Simulation summary

compound  space group  case  functional  cell volume per atom [A^3/atom]  expt.
InGa2SbN4  R3m  -  DFT-PBEsol  13.8  -
Ti3Ru2Zn  P4/mmm  -  PET-OMAD-S (machine-learned potential)  14.4  -
Ba4TiN4  P-1  -  DFT (r2SCAN)  21.2  -
PtSb2  Pnnm  -  DFT (r2SCAN)  23.8  PtSb2 (Pa-3): volume 22.28 Å³/atom (diffraction)
zinc-blende aluminium nitride  -  -1% strain applied along the [111] axis  PBEsol+D3(BJ)  10.3  unstrained AlN (P63mc): volume 10.43 Å³/atom (diffraction)
ScSeF  Pmmn  -  SevenNet-l3i5+D3(BJ) (machine-learned potential)  19.5  -
C7H7KO6S  P-1  -  r2SCAN+rVV10  10.4  volume 11.05 Å³/atom (293 K, diffraction)
VMoSb4  Cm  -  hybrid DFT (HSE06)  20.6  -
MoCr2Ge  Ama2  (010) biaxial strain, ε = -1%  DFT-PBEsol  12.6  -
C9H10ClN3O5Ru  P-1  -  r2SCAN+rVV10  10.7  -
ZnCrF6  R-3  -  r2SCAN+U  11.9  -
TaCoSi  Cmcm  -  r2SCAN+rVV10  13.0  -